## Cs₂Ba₃Cu₂Sb₂S₁₀ (C2/m)
r2SCAN+rVV10 results
cell volume per atom: 26.3 Å³ per atom

## Sc₆HfS₈ (Fm3̄m)
r2SCAN results
cell volume per atom: 18.6 Å³ per atom

## TaPd₆Al (P4/mmm), +1% [001] uniaxial strain
r2SCAN results
cell volume per atom: 14.9 Å³ per atom

## Ti₃W₂B₄C₄ (R3̄m)
PBEsol results
cell volume per atom: 9.2 Å³ per atom

## C10H6N2O4Se2 (P21/c)
r2SCAN+rVV10 results
cell volume per atom: 11.6 Å³ per atom
expt.: volume 12.38 Å³/atom (293 K, diffraction)

## Cs3TlAs2 (Ibam)
r2SCAN+rVV10 results
cell volume per atom: 40.2 Å³ per atom

## Sr₃Pd₈Ag (R3m)
r2SCAN results
cell volume per atom: 19.4 Å³ per atom

## AgCu₂PdF₈ (C2/m)
r2SCAN results
cell volume per atom: 12.8 Å³ per atom

## YMn₃Si₂ (C2/m)
r2SCAN results
cell volume per atom: 16.2 Å³ per atom

## BaCaAu (Pbca)
r2SCAN results
cell volume per atom: 36.2 Å³ per atom

## Au₂CdI₄ (I4̄2m)
r2SCAN+rVV10 results
cell volume per atom: 35.3 Å³ per atom

## carbon disulfide (Pa3̄), biaxially strained by -0.8% in the (001) plane
r2SCAN+D3(BJ) results
cell volume per atom: 26.1 Å³ per atom

## TaMo5 (P-3m1)
PBEsol results
cell volume per atom: 15.7 Å³ per atom

## PaF5 (I4/m)
r2SCAN+rVV10 results
cell volume per atom: 15.0 Å³ per atom

## Pb5S3Se2 (R-3m), -3% uniaxial strain along [0001]
BEEF-vdW results
cell volume per atom: 28.7 Å³ per atom

## half-Heusler MgPdSb
r2SCAN results
cell volume per atom: 20.8 Å³ per atom

## rutile germanium dioxide
PBEsol results
cell volume per atom: 9.4 Å³ per atom
expt.: volume 9.26 Å³/atom (diffraction)

## Rh₇Sn₃ (C2/m), at p = 6 GPa
r2SCAN results
cell volume per atom: 15.1 Å³ per atom

## HfMo₂O (Cmmm)
LAK results
cell volume per atom: 15.1 Å³ per atom

## Ca4Cl3FAt4 (I-42m)
r2SCAN+D3(BJ)-ATM results
cell volume per atom: 30.3 Å³ per atom

## lanthanum yttrium oxide (P3̄m1), superlattice, 2/2 stacking
PBEsol results
cell volume per atom: 14.6 Å³ per atom

## Ba₂ZnHfSe₅ (Cmc2₁)
r2SCAN+rVV10 results
cell volume per atom: 27.6 Å³ per atom

## Hf2InS (R3m)
SOGGA11 results
cell volume per atom: 20.8 Å³ per atom

## La₂Fe₂I (P6₃/mmc)
r2SCAN+rVV10 results
cell volume per atom: 26.6 Å³ per atom
expt.: volume 26.19 Å³/atom (293 K, diffraction)